Calculated properties

[HSE06] Sr2AuAs (R3m): mean electron effective mass = 0.41 electron masses
[r2SCAN+SOC] spinel ZnGa2O4 (Fd-3m), holes: Seebeck coefficient at 600 K (doping 1e+18 per cm³) = 857 μV/K, Seebeck coefficient at 600 K (doping 1e+19 per cm³) = 658 μV/K, Seebeck coefficient at 600 K (doping 1e+20 per cm³) = 460 μV/K, Seebeck coefficient at 600 K (doping 1e+21 per cm³) = 262 μV/K
[r²SCAN] Lu2Mg7Sn (P4/mmm), interstitial H: binding energy of one added H atom = 0.67 eV, volume that one added H atom takes up = -0.8 Å³, change of the cell's net moment with one H atom added = 0.98 μB
[PBEsol] lanthanum gold silicide La2AuSi (Pmmm): lowest optical phonon at the zone centre (negative if imaginary) = 55.45 cm⁻¹
[HSE12] SrZnSbF (P4/nmm): calculated widest gap near the Fermi level = 0.798 eV, calculated gap between filled and empty levels = 0.798 eV
[r²SCAN] Ru2ZnGa2 intermetallic (P4/mbm), 99Ru nuclear gamma resonance (NGR) spectrum: isomer shift against Ru metal (Ru) = -0.62 mm/s, quadrupole coupling (Ru) = 0.15 mm/s, field gradient Vzz (Ru) = 1.93 ×10²¹ V/m², field gradient's asymmetry (Ru) = 0.05
[r2SCAN+U] Sr2MnNbO6 (I4/m): net magnetic moment = 0.0 μB per atom
[r²SCAN] TiNbPd4 intermetallic (Pmmm): elastic constant (C44) = 102 GPa, elastic constant (C55) = 51.9 GPa, elastic constant (C66) = 111 GPa
[r²SCAN] HfSi2/Si (001) interface, with interfacial H: interface energy = 1.14 J/m²
[r2SCAN+D3(BJ)] ordered Al0.25In0.75Se2 (Cm): formation energy = -0.6 eV per atom
[MS0] In3AlSb2As2 (P3m1): formation energy = -0.2 eV per atom
[r2SCAN+rVV10] tetragonal NbP (001)/cubic SrTl (110) interface: shortest distance across = 2.92 Å
[optB86b-vdW] L12 scandium trialuminide: formation energy = -0.5 eV per atom [experiment: formation enthalpy = -174 kJ/mol (L12 ordered cubic, 300 K)]
[a dielectric-dependent hybrid+SOC] La0.5Bi0.5ScO3/La0.5Y0.5ScO3 heterojunction grown on KNbO3(001) (remark: this method failed a lab check: barrier for electrons): electron barrier from the first layer into the second = 1.65 eV
[LDA] Ba2GaBi5 (I4mm), neutral N interstitial, 32-atom cell: density of states within about 0.4 eV of the Fermi level = 0.468 states/eV per atom
[r2SCAN+U] strontium cobalt osmium oxide Sr2CoOsO6 (P-1): largest spin moment within a sphere = 2.62 μB